{"formula": "SrCu6P2", "sg": "P4/mmm", "xc": "r2SCAN", "remark": "In frozen waves, with the same functional and other k-points, the mode nearest to the one at 267 cm⁻¹ lies at 254, so that frequency is doubtful", "wavenumber shift per unit pressure of the highest-lying mode [cm-1/GPa]": 4.5, "Grueneisen coefficient of the highest-lying vibrational mode": 1.14, "minimum of −∂ln ω_i/∂ln V over modes with ω_i ≥ 50 cm-1": 0.74, "modulus of volume elasticity [GPa]": 83}
{"formula": "yellow-phase SnRbI3", "sg": "Pnma", "xc": "r²SCAN+rVV10", "main component V_zz of the EFG tensor at Rb [×10²¹ V/m²]": 1.18, "EFG asymmetry parameter η at the Rb site": 0.35, "unsigned quadrupole coupling constant (QCC) of Rb [MHz]": 3.81, "highest pure quadrupole resonance frequency of rubidium [MHz]": 1.94, "main component V_zz of the EFG tensor at Sn [×10²¹ V/m²]": -4.79, "EFG asymmetry parameter η at the Sn site": 0.35}
{"formula": "Y2GeO5", "sg": "C2/c", "xc": "r2SCAN", "ν of the strongest IR band [cm-1]": 524, "infrared intensity I_IR of the strongest IR-active phonon [km/mol]": 677, "ΣI_IR [km/mol]": 5937, "highest polar LO phonon frequency [cm-1]": 860}
{"formula": "MgCa2O3", "sg": "P-3m1", "case": "substitutional chlorine on the oxygen site (Cl_{O}), Wyckoff position 2d (1/3, 2/3, 0.85), most favorable growth conditions for the defect", "xc": "r²SCAN with HSE06 band edges", "remark": "further charges may be stable", "formation energy (charge +1, Fermi level at VBM) [eV]": -2.14, "formation energy (charge 0, Fermi level at VBM) [eV]": 3.55}
{"formula": "Y2Ni3CuGe4", "sg": "P-4m2", "xc": "r2SCAN", "D(E_F) [per eV per atom]": 0.38}
{"formula": "CdHgO2", "sg": "C2/m", "case": "T/K = 600", "xc": "r2SCAN", "lattice thermal conductivity along the a axis [W/m·K]": 3.8, "lattice thermal conductivity κ_l in the b direction [W/m·K]": 4.0, "lattice thermal conductivity along the c axis [W/m·K]": 7.0}
{"formula": "C4H14Br2N2", "sg": "P21/c", "measured": "volume 10.26 Å³/atom (293 K, diffraction)", "xc": "r²SCAN+rVV10", "mean atomic volume [Å^3/atom]": 9.9}
{"formula": "TiNi2O4", "sg": "Fd-3m", "case": "T/K = 600", "xc": "r²SCAN+U", "median mean free path Λ of thermal energy carriers [nm]": 51, "median group speed of heat-conducting phonon modes [km s⁻¹]": 3.7, "median lifetime of heat-carrying phonons [ps]": 11}
{"formula": "NbMnBa2O6", "sg": "Pnma", "xc": "HSE06", "calculated band-gap energy [eV]": 2.74}
{"formula": "KBaPO4", "sg": "Pnma", "xc": "r2SCAN", "rms displacement u_rms of P along [100] at T = 298 K [Å]": 0.085, "P rms displacement from equilibrium along b, ⟨u_b²⟩^(1/2), at 298 K [Å]": 0.079, "u_rms of P along c at 298 K [Å]": 0.079, "rms displacement u_rms of O along [100] at T = 298 K [Å]": 0.113, "O rms displacement from equilibrium along b, ⟨u_b²⟩^(1/2), at 298 K [Å]": 0.116, "u_rms of O along c at 298 K [Å]": 0.114}
{"formula": "B2 NiAl", "sg": "Pm-3m", "measured": "C44 112.1 GPa (single crystal)", "xc": "AM05", "elastic stiffness coefficient c33 [GPa]": 230, "elastic stiffness coefficient c44 [GPa]": 130, "elastic stiffness coefficient c66 [GPa]": 130}
{"formula": "Sn4Ag3MgSr2", "sg": "P-4m2", "xc": "r2SCAN", "remark": "metallic, and in good metals electrons carry most of the heat", "K/G": 2.73, "longitudinal sound velocity [km s⁻¹]": 3.52, "shear sound velocity [km s⁻¹]": 1.75, "average sound velocity [km s⁻¹]": 1.96, "Θ_D [K]": 197, "minimum lattice thermal conductivity κ_min [W/m·K]": 0.45}